DFT results

r2SCAN + SOC gives holes in Li3Ag2Ge3 (Pn-3m) (remark: The undoped crystal's own electrons and holes change the coefficient by 10 μV/K or more up to 10²¹ per cm³ at 300 K, up to 10²¹ at 600 K and up to 10²¹ at 900 K, and the second set's often at heavier doping and lower temperature too. Those values, of which some even have their sign reversed, hang on the overlap, and on giving electrons and holes the same relaxation time. r2SCAN can close a real gap. HSE06 gives these bands no gap) a thermopower S with 1e+18 carriers/cm³ at 900 K of -19 μV K⁻¹, a thermopower S with 1e+19 carriers/cm³ at 900 K of -18 μV K⁻¹, a thermopower S with 1e+20 carriers/cm³ at 900 K of -17 μV K⁻¹ and a thermopower S with 1e+21 carriers/cm³ at 900 K of 1 μV K⁻¹.

DFT-r2SCAN predicts that tetragonal Rh3GeB (P4/mbm, No. 127) has a 400–700 nm absorption cross section per volume of a sphere in water in the small-particle limit of 13 μm²/μm³ and a 700–1350 nm absorption cross section per volume of a sphere in water in the small-particle limit of 3.4 μm²/μm³.

DFT-r2SCAN gives Ti4V (P-1) a highest spin moment in any atom-centred sphere of 1.59 μ_B.

r2SCAN+rVV10 gives monoclinic tantalum chloride (TaCl4) (C2/m, No. 12) a bulk-to-shear modulus ratio of 1.77, a longitudinal wave velocity of 2.81 km/s, a transverse elastic wave velocity v_t of 1.59 km/s, an average acoustic velocity of 1.77 km/s, a T_D of 182 K and a minimum phonon thermal conductivity of 0.40 W/(m·K).

DFT-r2SCAN gives tetragonal FeCo4Ni4 intermetallic (I4/mmm, No. 139) a 3d-projected local density of states at the Fermi level per eV per iron atom of 0.56, a 3d-projected local density of states at the Fermi level per eV per cobalt atom of 0.92 and a 3d-projected local density of states at the Fermi level per eV per nickel atom of 0.91.

r2SCAN with HSE06 band edges predicts that Ni on Al's site in La3BeAlS7 (P63) (in the growth that favours it most) has an energy of formation for net charge +1 with the electron chemical potential at the VBM of 0.01 eV, an energy of formation for net charge 0 with the electron chemical potential at the VBM of 0.38 eV, an energy of formation for net charge -1 with the electron chemical potential at the VBM of 0.86 eV, an energy of formation for net charge -2 with the electron chemical potential at the VBM of 3.12 eV and an energy of formation for net charge -3 with the electron chemical potential at the VBM of 5.14 eV.

DFT-r2SCAN gives interstitial P in Hf2AuN (P63/mmc) a single-atom phosphorus binding energy in the host of 0.89 eV, an excess volume of the cell with one added P atom over the pristine cell of 8.0 Å3 and a Δμ_tot of the cell upon incorporation of a single P atom of 0.00 μ_B.

DFT-PBEsol gives CoSnCl5F (P1) a Cl–neighbour distance averaged over the 2 closest atoms of 2.418 Å.

DFT-r2SCAN predicts that orthorhombic La4PdAu3 intermetallic (Pmm2, No. 25) has a 400–700 nm absorption cross section per volume of a sphere in water in the small-particle limit of 27 μm²/μm³ and a 700–1350 nm absorption cross section per volume of a sphere in water in the small-particle limit of 6.3 μm²/μm³.

SevenNet-0 (machine-learned potential) predicts that tetragonal niobium molybdenum silicide (NbMoSi4) (P4/mmm, No. 123) has a lowest optical phonon frequency at Γ (imaginary shown as negative) of 90.58 1/cm.

DFT-r2SCAN gives tetragonal Ca3Hf7C7O3 (P4/mmm, No. 123) a magnetic moment of 0.0 Bohr magnetons per atom.

DFT-r2SCAN gives orthorhombic barium cadmium vanadium oxide (BaCdV2O7) (Pnma, No. 62) a shortest V–O distance of 1.64 Å, a shortest Cd–O distance of 2.22 Å and a shortest Ba–O distance of 2.68 Å.

DFT-r2SCAN predicts that NiPd2Cu (P4/mmm) has a saturation magnetisation μ_0M_s of 0.31 T and a degree of spin polarisation at the Fermi energy of -63 %.

r2SCAN with HSE06 band edges predicts that CaSi/CdZnTe2(110) (remark: this method failed a lab check: a barrier's change between two contacts on one III–V crystal; this method failed a lab check: a barrier's change between two nitrides or other such compounds on Si or Ge) has an electron injection barrier of 0.17 eV and a hole injection barrier of 1.31 eV.

DFT-r2SCAN predicts that tetragonal Sc2NbNi9 intermetallic (P4/mmm, No. 123) has an E_f of -0.4 eV per atom.

optB88-vdW gives orthorhombic Ta2RhCo intermetallic (Pmmm, No. 47) an atomic volume of 15 Å³/atom.

DFT-r2SCAN predicts that a (0001)-oriented surface of rhombohedral Ca2MnPt3 intermetallic (R-3m, No. 166) (Mn-terminated, with Ca beneath) has an E_vac − E_F of 3.1 eV.

PET-MAD-S 1.6 (machine-learned potential) gives rhombohedral scandium indium selenide (Sc2InSe) (R-3m, No. 166) a lowest optical phonon frequency at Γ (imaginary shown as negative) of 100.1 1/cm.

DFT-r2SCAN gives tetragonal Ni2W(CN)8 (I4/mcm, No. 140) a total (electronic + ionic) dielectric constant of 3.

DFT-r2SCAN gives orthorhombic SrAg3In intermetallic (Imma, No. 74) a 400–700 nm absorption cross section per volume of a sphere in water in the small-particle limit of 33 μm²/μm³ and a 700–1350 nm absorption cross section per volume of a sphere in water in the small-particle limit of 3.1 μm²/μm³.

DFT-r2SCAN predicts that LaGa2Al2 (I4/mmm) (remark: metallic, and in good metals electrons carry most of the heat) has an electronic thermal conductivity κ_e at 300 K estimated using the Wiedemann-Franz law of 35 W/(m·K), a bulk-to-shear modulus ratio of 2.11, a longitudinal wave velocity of 4.83 km/s, a transverse elastic wave velocity v_t of 2.60 km/s, an average acoustic velocity of 2.91 km/s, a T_D of 317 K and a minimum phonon thermal conductivity of 0.75 W/(m·K).

DFT-HSE06 gives Sb at the Sn position (Sb_Sn) in monoclinic magnesium tin selenide (Mg4SnSe6) (Cc, No. 9) (remark: further charges may be stable) a (−/+) thermodynamic transition level above the valence band edge of 1.88 eV and a (−/+) thermodynamic transition level below the conduction band edge of 0.80 eV.

r2SCAN + SOC gives electrons in Cu2AuAsSe4 (I-42m) (remark: The undoped crystal's own electrons and holes change the coefficient by 10 μV/K or more up to 10²⁰ per cm³ at 300 K, up to 10²¹ at 600 K and up to 10²¹ at 900 K, and the second set's often at heavier doping and lower temperature too. Those values, of which some even have their sign reversed, hang on the overlap, and on giving electrons and holes the same relaxation time. r2SCAN can close a real gap) a peak τ-scaled power factor σS²/τ at 300 K of 2.3 ×10¹⁰ W/(m K² s), a peak τ-scaled power factor σS²/τ at 600 K of 3.9 ×10¹⁰ W/(m K² s) and a peak τ-scaled power factor σS²/τ at 900 K of 1.4 ×10¹⁰ W/(m K² s).

DFT-r2SCAN predicts that orthorhombic calcium cobalt boride (CaCo2B6) (Immm, No. 71) has an imaginary dielectric function ε_2 (interband only) at 3 eV of 8.7 and an imaginary dielectric function ε_2 (interband only) at 5 eV of 9.7.

DFT-r2SCAN gives rhombohedral rubidium magnesium fluoride (Rb4MgF6) (R-3c, No. 167) an average frequency weighted by the Rb partial VDOS of 88 1/cm, an average frequency weighted by the Mg partial VDOS of 335 1/cm and an average frequency weighted by the F partial VDOS of 231 1/cm.

DFT-r2SCAN gives monoclinic potassium cobalt hafnium sulfide (KCoHfS3) (P21/m, No. 11) a θ_CW of -286 K.

r2SCAN with HSE06 band edges gives F at the Se position (F_Se) in orthorhombic Mg2OSe (Pmmn, No. 59) a (0/+) thermodynamic transition level above the valence band edge of 3.00 eV, a (0/+) thermodynamic transition level below the conduction band edge of 0.57 eV, a (−/0) thermodynamic transition level above the valence band edge of 3.16 eV and a (−/0) thermodynamic transition level below the conduction band edge of 0.41 eV.

vdW-DF3-opt2 gives KSb (P21/c) an E_f of -0.5 eV per atom. In experiments on it, the formation enthalpy is -82.42 kJ/mol (298.15 K, National Bureau of Standards selected value).

DFT-r2SCAN predicts that hexagonal SmCuSn intermetallic (P63mc, No. 186) has a shortest Cu–Sn distance of 2.70 Å and a shortest Sm–Cu distance of 2.97 Å.

r2SCAN + SOC gives triclinic C2H4ONF (P-1, No. 2) a spin splitting ΔE_VB of 0.00 meV, a valence-band spin-splitting coefficient α of 0.00 eV Å, a spin-orbit-induced spin splitting in the conduction band of 0.00 meV and a conduction-band spin-splitting coefficient α of 0.00 eV Å.

r2SCAN+U predicts that Ni2ScTaO6 (R3) has an electron density-of-states effective mass of 9.1 m_e, an effective conduction band density of states (300 K) of 6.9e+20 cm^-3, an energy difference from the first conduction band to the next with the same spin of 0.04 eV, an opposite-spin CB edge relative to the overall CB minimum of 0.30 eV, a hole effective mass m_p* of 3.7 m_e and a m_dh* of 10 m_e.

DFT-PBEsol predicts that orthorhombic zirconium molybdenum boride (ZrMo3B4) (Pmm2, No. 25) has a lowest optical phonon frequency at Γ (imaginary shown as negative) of 149.5 1/cm, an e-ph coupling constant of 0.465 and an electronic mean free path at T = 300 K of 5.967 nm.